Simulation summary

compound; space group; system; functional; remark; result; measured
Ga2Al3P5; Cm; +1.5% uniaxial strain along [100], other dimensions held; r2SCAN; -; calculated lowest direct bandgap 2.335 eV; -
Ag2PdF8; C2/m, no. 12; -; r2SCAN; -; maximum integrated spin magnetization within an atomic sphere 0.50 μB; -
α-bismuth tantalate; -; on the r2SCAN structure; G0W0 from r2SCAN; -; calculated band gap Eg 4.63 eV; BiTaO4 (phase not stated): band gap = 2.7 eV
Y6Ir2O; P21/c; (001) surface, ending in half a plane of O over 2 Y; r2SCAN; -; mean tensile surface stress (τ11 + τ22)/2 0.1 N/m; -
Sc6Pd5Pt; Immm; -; r2SCAN; -; "per-atom electron population of the occupied Sc(3d) states 1.7; occupied Sc 3d band center relative to the Fermi level -2.59 eV; per-atom electron population of the occupied Pd(4d) states 9.3; occupied Pd 4d band center relative to the Fermi level -3.70 eV; per-atom electron population of the occupied Pt(5d) states 9.0; occupied Pt 5d band center relative to the Fermi level -3.98 eV"; -
BaAgPdF6; P1, no. 1; -; r2SCAN; -; "11 component of the elastic stiffness tensor in Voigt notation 80.4 GPa; 12 component of the elastic stiffness tensor in Voigt notation 43.9 GPa; 13 component of the elastic stiffness tensor in Voigt notation 48.0 GPa; 22 component of the elastic stiffness tensor in Voigt notation 87.6 GPa; 23 component of the elastic stiffness tensor in Voigt notation 48.7 GPa; 33 component of the elastic stiffness tensor in Voigt notation 91.7 GPa"; -
BiBS3O12; C2/c, no. 15; -; r2SCAN+SOC; -; "valence-band spin splitting 0.00 meV; valence-band linear Rashba/Dresselhaus spin-splitting coefficient 0.00 eV Å; spin splitting ΔCB 0.00 meV; coefficient α of the linear-in-k spin splitting in the conduction band 0.00 eV Å"; -
ZrCuSiAs-type LaZnAsO; P4/nmm; -; DD-RSH-CAM; -; calculated lowest direct bandgap 1.606 eV; band gap = 1.5 eV (tetragonal ZrCuSiAs-type, quoted from earlier work)
La5Zn4Sn; P4/mmm, no. 123; -; r2SCAN; -; θCW 6.5 K; -
CsRbCl2; P4/mmm, no. 123; -; PET-MAD-S 1.6+D3(BJ) (machine-learned potential); -; "min. optical phonon freq. at Γ (imag. as negative) 51.38 cm-1; mean κ_lat (T = 300 K) 1.111 W m⁻¹ K⁻¹; 300 K lattice thermal conductivity (LTC) transverse to the c axis 1.155 W m⁻¹ K⁻¹; lattice thermal conductivity κL along c at 300 K 1.021 W m⁻¹ K⁻¹; isotropic average of the lattice thermal conductivity tensor at 300 K in the absence of isotopic disorder 1.113 W m⁻¹ K⁻¹"; -
Ca3In2P4; Pnnm, no. 58; -; r2SCAN; -; "me* (DOS) 0.78 m0; CB effective density of states at 300 K 1.7e+19 cm^-3; energy separation between the two lowest conduction bands 0.00 eV; effective hole mass 0.37 m0; mdh* 0.45 m0; Nv at 300 K 7.6e+18 cm^-3"; -
Rb3Bi2As; C2/c; -; r2SCAN+rVV10; -; "average QTAIM atomic volume of Rb 32.5 Å3; average QTAIM atomic volume of Bi 52.9 Å3; average QTAIM atomic volume of As 44.7 Å3"; -
amorphous Hf0.8Zr0.2O1.71N0.19–GaN interface; -; -; r2SCAN; a learned potential made the glass; "dielectric layer mass density 8.223 g/cm3; ε_inf (insulator) 4.408"; -
SrLaCuSe3; Pnma, no. 62; -; r2SCAN+rVV10; -; heat of formation -1.83 eV/atom; -
Y3Ru2Ga9; Immm, no. 71; -; r2SCAN; -; "ruthenium electric field gradient (Vzz) -2.18 ×10²¹ V/m²; η of the EFG at Ru 0.13; size of the Ru NMR quadrupolar coupling CQ 24.2 MHz; highest Ru NQR frequency 7.25 MHz"; -
GaVI4; P2/m, no. 10; -; r2SCAN; -; "mean-field transition temperature TMF 329 K; θCW 326 K; width of the magnon spectrum 120 meV"; -
Pb8Te; I4/mmm, no. 139; -; r2SCAN; -; "average Bader charge of Pb 0.08 e; average Bader charge of Te -0.64 e"; -
K3HSe2O8 (tripotassium hydrogen diselenate); C2/c, no. 15; free carriers (electrons); HSE06+SOC; -; "thermoelectric power (TEP) at 600 K with doping of 1e+18 per cubic centimetre -508 uV/K; thermoelectric power (TEP) at 600 K with doping of 1e+19 per cubic centimetre -312 uV/K; thermoelectric power (TEP) at 600 K with doping of 1e+20 per cubic centimetre -136 uV/K"; -
Ti6Ni5Zn; C2/m; -; r2SCAN; -; D(EF) 0.74 per eV per atom; -
LaHo3S6; P21/m, no. 11; -; r2SCAN; -; "αe 1.59; binding energy of the electron polaron 61 meV; electron polaron effective mass 0.97 m0; hole–LO-phonon Fröhlich coupling αh 1.59; hole polaron stabilization energy 60 meV; m_pol (holes) 0.90 m0"; -
L12 scandium trialuminide; -; -; r2SCAN+SOC; The undoped crystal's own electrons and holes change the coefficient by 10 μV/K or more up to 10²¹ per cm³ at 300 K, up to 10²¹ at 600 K and up to 10²¹ at 900 K, and the second set's often at heavier doping and lower temperature too. Those values hang on the overlap, and on giving electrons and holes the same relaxation time. r2SCAN can close a real gap. HSE06 gives these bands no gap; "intrinsic Seebeck coefficient at 300 K with DOS scattering -3 uV/K; intrinsic Seebeck coefficient at 600 K with DOS scattering -2 uV/K; intrinsic Seebeck coefficient at 900 K with DOS scattering -1 uV/K"; -
Tb3ONSe2; C2/m; Se on O's site; DD-RSH-CAM; 4f levels left out; "(+2/0) transition level above the valence band 1.32 eV; (+2/0) transition level below the conduction band 1.97 eV"; -
wurtzite beryllium oxide; P63mc, no. 186; O-site F; HSE06; further charges may be stable; "(+1/-1) transition level above the valence band 7.82 eV; (+1/-1) transition level below the conduction band 1.76 eV"; -
Ir2MnAl; P4/mmm, no. 123; -; r2SCAN; -; "bare plasma frequency ωpl 2.69 eV; vF,rms 3.32 ×10⁵ m/s; interconnect figure of merit ρλ 26.1 ×10⁻¹⁶ Ω m²; lowest free-carrier plasma energy 1.30 eV; highest plasma frequency ωp in any direction 3.17 eV; figure of merit ρλ along the optimal transport axis 19.8 ×10⁻¹⁶ Ω m²"; -